r²SCAN run on tetragonal CsAu₃Zn₄ (P4/mmm, tetragonal) finished: ρ = 8.57 g cm⁻³, cohesive energy of the solid = 2.28 eV per atom, density of states at the Fermi level = 0.326 per eV per atom
r²SCAN run on monoclinic Cs₂Mo₃O₁₀ (C2/c, monoclinic) finished: mean atomic volume = 19.5 A^3/atom
LDA run on monoclinic AlGaAsSb (Pm, monoclinic), superlattice with 3/3 periodicity finished: mean atomic volume = 25.3 A^3/atom
r²SCAN run on rhombohedral W₅Ti₃ (R32, rhombohedral) finished: N(E) within ~0.2 eV of EF = 1.002 states/eV per atom, modulus of rigidity (Hill average) = 44.80 GPa, isotropic Young's modulus in the Voigt–Reuss–Hill (VRH) scheme = 126.2 GPa, single-crystal elastic constant C11 = 284.6 GPa, single-crystal elastic constant C12 = 202.5 GPa, single-crystal elastic constant C13 = 203.5 GPa
r²SCAN run on tetragonal Cs₂Sr(O₂)₂ (I4̄2d, tetragonal) finished: calculated E_gap = 3.10 eV
PET-MAD-S 1.6+D3(BJ) (machine-learned potential) run on tetragonal NaZnAs (P4/nmm, tetragonal) finished: mean atomic volume = 19.4 A^3/atom
a learned potential, in random cells that it relaxed and DFT didn't run on tetragonal CuZn₂GaTe₄ (I4̄2m, tetragonal), pair: Cu Zn finished: MLIP ordering energy = 16 meV per atom
PBE run on Be2NH (R-3m) finished: ρ = 1.94 g cm⁻³, ΔE vs. competing phases = 45 meV per atom, cohesive energy of the solid = 4.39 eV per atom
r2SCAN+rVV10 run on Na6CdTe4 (P63mc) finished: ρ = 3.73 g cm⁻³, ΔE vs. competing phases = 8 meV per atom, cohesive energy of the solid = 2.65 eV per atom
r²SCAN run on rhombohedral Mg₂NiIrO₆ (R3, rhombohedral) finished: calculated E_gap = 0.29 eV
r2SCAN+rVV10 run on orthorhombic SrLaO₂Cl (Cmcm, orthorhombic) finished: magnetization M = 0.00 Bohr magnetons per atom
r2SCAN+rVV10 run on hexagonal Dy₃CuSiSe₇ (P6₃, hexagonal) (remark: 4f moments left out) finished: magnetization M = 0.00 Bohr magnetons per atom
r²SCAN run on CaY2Ga6 (P6/mmm) finished: hyperbolic window width ΔE = 0.00 eV, metric chroma (C*) = 11, L* = 74, CIELAB a* = 6, colour coordinate b* = 9, lowest plasma energy ħω_p over all polarisations = 3.82 eV
r²SCAN run on tetragonal MnNi₆Al (P4/mmm, tetragonal) finished: maximum local magnetic moment = 3.53 μ_B, magnetization = 0.85 T, magnitude of the spin polarisation of the Fermi-level density of states = 22 %, magnetic energy difference ΔE = E_other − EFM (lowest-energy other order) = 26 meV per magnetic atom; vs observed: Mn0.5Al0.5Ni3 (alloy, Pm-3m): saturation moment per atom = 0.465 μB (Spontaneous magnetisation extrapolated to 0 K)
MACE-MPA-0+D3(BJ) (machine-learned potential) run on tetragonal MgZnTe₂ (P4̄m2, tetragonal), -4.5% (001) biaxial strain, out-of-plane dimension fixed finished: E_strained − E_unstrained = 42.12 meV per atom, mean in-plane stress (negative in compression) = -5.283 GPa
r2SCAN+rVV10 run on tetragonal KAg₂P (I4/mmm, tetragonal) finished: lowest zone-center optical phonon frequency = 38 1/cm, highest phonon frequency at Γ with the non-analytical term correction = 311 1/cm
r²SCAN run on monoclinic SnTc₂O₆ (C2/m, monoclinic) finished: maximum local magnetic moment = 1.13 μ_B, magnetization = 0.00 T, magnetic energy difference ΔE = E_other − EFM (lowest-energy other order) = -295 meV per magnetic atom
r²SCAN run on triclinic NaIn(OH)₄ (P1, triclinic) finished: maximum electromechanical coupling coefficient k_t² = 7.4 %, highest longitudinal piezoelectric stress constant = 0.60 C m⁻²
HSE06 run on cubic CsPdAuCl₆ (F4̄3m, cubic) finished: calculated E_gap = 0.00 eV
PBEsol run on alpha-NbPd₃ finished: bulk modulus B0 = 229 GPa
PBEsol run on tetragonal ScGaAl₂N₄ (P4̄2m, tetragonal), +2.4% equibiaxial strain in (001) finished: mean atomic volume = 11.8 A^3/atom
HSE06 run on hexagonal La2O2S (P-3m1) (remark: without LO-TO splitting) finished: highest phonon wavenumber at q = 0 (without LO–TO splitting) = 413 1/cm
r2SCAN+rVV10 run on orthorhombic Li₂La₂AsI₅ (Cmmm, orthorhombic) finished: energy separation between the highest and second-highest valence bands at the VBM k-point = 0.10 eV, smallest vertical gap to the next band up among states near the conduction band edge = 1.46 eV, smallest energy separation to the next band among states near the valence band maximum = 0.00 eV, magnitude of the exchange splitting of the conduction band edge = 0.00 eV, depth of the highest opposite-spin valence state below the valence band maximum = 0.00 eV
r2SCANh run on Pb(OH)Cl (Pnma) finished: magnetization M = 0.00 Bohr magnetons per atom